Calculated properties

We ran r2SCAN meta-GGA on Cu5Y4La (P4/mmm) and found that its single-crystal elastic constant C11 is 114 GPa, its single-crystal elastic constant C12 is 48.2 GPa, its single-crystal elastic constant C13 is 48.6 GPa, its single-crystal elastic constant C33 is 119 GPa, its single-crystal elastic constant C44 is 31.1 GPa and its single-crystal elastic constant C66 is 36.2 GPa. We ran r2SCAN meta-GGA on Al2Ag4Sr3 (C2/m) and found that its single-crystal elastic constant C46 is -4.8 GPa. We ran r2SCAN meta-GGA on MnZr2Si2 (C2/m) and found that its single-crystal elastic constant C11 is 226 GPa, its single-crystal elastic constant C12 is 89.6 GPa, its single-crystal elastic constant C13 is 72.6 GPa, its single-crystal elastic constant C22 is 219 GPa, its single-crystal elastic constant C23 is 82.2 GPa and its single-crystal elastic constant C33 is 282 GPa. When GaAg2BaF8 (P-1) is calculated with r2SCAN meta-GGA, the single-crystal elastic constant C11 is 74.1 GPa, the single-crystal elastic constant C12 is 37.0 GPa, the single-crystal elastic constant C13 is 44.4 GPa, the single-crystal elastic constant C22 is 67.2 GPa, the single-crystal elastic constant C23 is 24.4 GPa and the single-crystal elastic constant C33 is 93.8 GPa. When sillenite Bi12SiO20 is calculated with r2SCAN meta-GGA, the single-crystal elastic constant C11 is 90.5 GPa, the single-crystal elastic constant C12 is 34.5 GPa and the single-crystal elastic constant C44 is 29.7 GPa. In experiments on Bi12SiO20 (I23), the C11 is 129.8 GPa (cubic, single crystal, 298 K), the C12 is 30.2 GPa and the C44 is 25 GPa (295 K, piezoelectric resonance). When PtNiCa2O6 (C2/m) is calculated with r²SCAN+U, the single-crystal elastic constant C55 is 55.8 GPa, the single-crystal elastic constant C66 is 20.5 GPa, the single-crystal elastic constant C15 is -12.9 GPa and the single-crystal elastic constant C35 is -19.4 GPa. When Ga4HCl6 (Pmn2_1) is calculated with r²SCAN+rVV10, the single-crystal elastic constant C11 is 29.5 GPa, the single-crystal elastic constant C12 is 13.1 GPa, the single-crystal elastic constant C13 is 11.3 GPa, the single-crystal elastic constant C22 is 23.6 GPa, the single-crystal elastic constant C23 is 10.4 GPa and the single-crystal elastic constant C33 is 28.6 GPa. We ran r2SCAN meta-GGA on Ni4ZrSc3 (R-3m) and found that its single-crystal elastic constant C11 is 188 GPa, its single-crystal elastic constant C12 is 94.1 GPa, its single-crystal elastic constant C13 is 90.5 GPa, its single-crystal elastic constant C33 is 187 GPa, its single-crystal elastic constant C44 is 50.7 GPa and its single-crystal elastic constant C14 is 2.9 GPa.